{"formula": "ZrIr2Pt", "sg": "P4/mmm", "case": "(110) surface", "xc": "DFT (r2SCAN)", "surface energy per unit area [J/m^2]": 2.78}
{"formula": "TiSn2O4", "sg": "P42/mbc, #135", "case": "fluorine on the oxygen site, 8h site at (0.1, 0.62, 0)", "xc": "hybrid DFT (HSE06)", "donor level (0/+1) above Ev [eV]": 1.39, "donor level (0/+1) below Ec [eV]": 0.57}
{"formula": "MnSc2TiO6", "sg": "P21/c", "xc": "r2SCAN+U", "11 component of the elastic stiffness tensor in Voigt notation [GPa]": 234, "12 component of the elastic stiffness tensor in Voigt notation [GPa]": 74.5, "13 component of the elastic stiffness tensor in Voigt notation [GPa]": 55.6, "22 component of the elastic stiffness tensor in Voigt notation [GPa]": 356, "23 component of the elastic stiffness tensor in Voigt notation [GPa]": 109, "33 component of the elastic stiffness tensor in Voigt notation [GPa]": 148}
{"formula": "Ta2V3Al", "sg": "R-3m, #166", "xc": "DFT (r2SCAN)", "5d orbital population per Ta atom (occupied states)": 4.1, "occupied Ta 5d band center relative to the Fermi level [eV]": -1.60, "3d orbital population per V atom (occupied states)": 4.0, "occupied V 3d band center relative to the Fermi level [eV]": -1.38, "3p orbital population per Al atom (occupied states)": 2.5, "occupied Al 3p band center relative to the Fermi level [eV]": -2.84}
{"formula": "Hf2InC MAX phase", "xc": "PBE0", "length of lattice vector a [Å]": 3.316, "cell length c [Å]": 14.808, "measured": "a = 3.304 Å (powder, X-ray diffraction)"}
{"formula": "ScBO2Se", "sg": "Cmc21, #36", "xc": "at 0 K, r2SCAN+rVV10", "largest linear electro-optic coefficient at constant strain [pm/V]": 3.02, "largest n³r at constant strain [pm/V]": 43.5, "constant-strain n³r normalised by the permittivity along the field for the most favourable direction [pm/V]": 2.77}
{"formula": "MnPd3Ag", "sg": "P21/m, #11", "xc": "DFT (r2SCAN)", "Mn 3d contribution to N(EF) in states per eV per Mn atom": 0.13, "Pd 4d contribution to N(EF) in states per eV per Pd atom": 0.26, "Ag 4d contribution to N(EF) in states per eV per Ag atom": 0.052}
{"formula": "LaZnSbO", "sg": "P4/nmm", "xc": "DFT (r2SCAN)", "F_vib(50 K) [meV per atom]": 31, "F_vib(100 K) [meV per atom]": 26, "F_vib(200 K) [meV per atom]": 5, "F_vib(298 K) [meV per atom]": -27, "F_vib(600 K) [meV per atom]": -167, "F_vib(1000 K) [meV per atom]": -412}
{"formula": "Hf5Ga3/InAlAs2(001)", "xc": "DFT (r2SCAN)", "interfacial energy [J/m^2]": -0.06}
{"formula": "C13H10F2N2O3", "sg": "P-1, #2", "xc": "r2SCAN+rVV10", "energy above the hull (EAH) [meV per atom]": 257, "atomisation energy per atom [eV/atom]": 5.16, "density ρ [g/cm³]": 1.59}
{"formula": "Sn(AsO4)F", "sg": "Pnma, #62", "xc": "DFT (r2SCAN)", "electron Fröhlich parameter αe": 1.87, "electron polaron binding energy Ep [meV]": 113, "electron polaron mass [m_e]": 0.54, "Fröhlich polaron coupling constant for holes": 5.26, "Eb (hole polaron) [meV]": 334, "effective LO phonon energy ħω_LO [meV]": 59}
{"formula": "CaCuAuSn2", "sg": "P2/m, #10", "case": "periodic 1/1 multilayer", "xc": "DFT-LDA", "remark": "doubtful: it includes the strain energy of another functional's geometry", "formation energy per atom [eV/atom]": -0.44}